TaVC in P3m1 | r2SCAN | shear modulus 126 GPa | Young's modulus 323 GPa | Poisson ratio 0.28 | density 10.9 g/cm³ | hydrostatic bulk modulus 250 GPa | universal anisotropy index 0.99
V3SnC in #63 | r2SCAN | shear modulus 84.9 GPa | Young's modulus 211 GPa | Poisson ratio 0.24 | density 6.86 g/cm³ | hydrostatic bulk modulus 134 GPa | universal anisotropy index 0.30
LiMgIn3As4 in #115 | r²SCAN+rVV10 | shear modulus 31 GPa | Young's modulus 78 GPa
magnesium gallium selenide in #121 | r²SCAN+rVV10 | shear modulus 21.0 GPa | Young's modulus 54.2 GPa | Poisson ratio 0.29 | density 4.58 g/cm³ | hydrostatic bulk modulus 42.4 GPa | universal anisotropy index 1.9
Nb4MoSi3 in #140 | r2SCAN | shear modulus 117 GPa | Young's modulus 296 GPa | Poisson ratio 0.27 | density 7.34 g/cm³ | hydrostatic bulk modulus 213 GPa | universal anisotropy index 0.15
Sc11Nb3O24 in #1 | r2SCAN | shear modulus 81 GPa | Young's modulus 212 GPa
Y2Co2Ag in #65 | r2SCAN | shear modulus 28.9 GPa | Young's modulus 76.9 GPa | Poisson ratio 0.33 | density 6.67 g/cm³ | hydrostatic bulk modulus 74.8 GPa | universal anisotropy index 0.82
UO3 in Pm-3m | r²SCAN+U | shear modulus 67 GPa | Young's modulus 176 GPa
Bi2SeS2 in #166 | r²SCAN+D4 | shear modulus 19 GPa | Young's modulus 48 GPa
LaZn10Al2 in #69 | r2SCAN | shear modulus 53.1 GPa | Young's modulus 132 GPa | Poisson ratio 0.25 | density 6.72 g/cm³ | hydrostatic bulk modulus 86.2 GPa | universal anisotropy index 0.30
CdI2-type magnesium iodide | r²SCAN+rVV10 | shear modulus 10.5 GPa | Young's modulus 26.5 GPa | Poisson ratio 0.26 | density 4.49 g/cm³ | hydrostatic bulk modulus 16.2 GPa | universal anisotropy index 2.1; vs measured: density = 4.43 g/cm³ (observed density)
β-Ga2O3 in C2/m | r2SCAN | shear modulus 79.5 GPa | Young's modulus 208 GPa; vs measured: shear modulus = 79.9 GPa (single crystal, resonant ultrasound spectroscopy), Young's modulus = 228 GPa (β, Voigt average from measured single-crystal stiffnesses)
Sc7As2Te2 in #44 | r²SCAN+rVV10 | shear modulus 48 GPa | Young's modulus 119 GPa
CrAsSe in #29 | r2SCAN | shear modulus 60.7 GPa | Young's modulus 149 GPa | Poisson ratio 0.22 | density 5.96 g/cm³ | hydrostatic bulk modulus 89.6 GPa | universal anisotropy index 0.13
GdPd2Ge in #62 | r2SCAN | shear modulus 41.0 GPa | Young's modulus 111 GPa | Poisson ratio 0.35 | density 9.93 g/cm³ | hydrostatic bulk modulus 123 GPa | universal anisotropy index 0.30
YScPdCu in #216 | r2SCAN | shear modulus 27.5 GPa | Young's modulus 75.1 GPa | Poisson ratio 0.37 | density 6.52 g/cm³ | hydrostatic bulk modulus 94.7 GPa | universal anisotropy index 0.08
Y4Sc3 in #139 | r2SCAN | shear modulus 25.6 GPa | Young's modulus 64.4 GPa | Poisson ratio 0.26 | density 3.90 g/cm³ | hydrostatic bulk modulus 44.0 GPa | universal anisotropy index 1.8
Ca2V2O7 in P-1 | r2SCAN | shear modulus 41.8 GPa | Young's modulus 106 GPa | Poisson ratio 0.27 | density 3.38 g/cm³ | hydrostatic bulk modulus 68.4 GPa | universal anisotropy index 1.2
potassium hexafluoroaurate in #166 | r2SCAN | shear modulus 9.7 GPa | Young's modulus 25.4 GPa | Poisson ratio 0.30 | density 4.81 g/cm³ | hydrostatic bulk modulus 21.7 GPa | universal anisotropy index 0.59
ScZrAs2 in #141 | r2SCAN | shear modulus 68 GPa | Young's modulus 169 GPa
SCBO in #121 | r2SCAN | shear modulus 31.6 GPa | Young's modulus 83.7 GPa | Poisson ratio 0.32 | density 4.08 g/cm³ | hydrostatic bulk modulus 60.9 GPa | universal anisotropy index 11; vs measured: density = 4.1 g/cm³ (tetragonal)
BOS in #1 | r²SCAN+rVV10 | shear modulus 18.3 GPa | Young's modulus 46.8 GPa | Poisson ratio 0.28 | density 2.22 g/cm³ | hydrostatic bulk modulus 15.0 GPa | universal anisotropy index 43
LaCoF7 in P21/c | r²SCAN+U | shear modulus 23.4 GPa | Young's modulus 59.4 GPa | Poisson ratio 0.27 | density 4.28 g/cm³ | hydrostatic bulk modulus 36.3 GPa | universal anisotropy index 3.9
La3CuN3 in #123 | r²SCAN+rVV10 | shear modulus 65 GPa | Young's modulus 167 GPa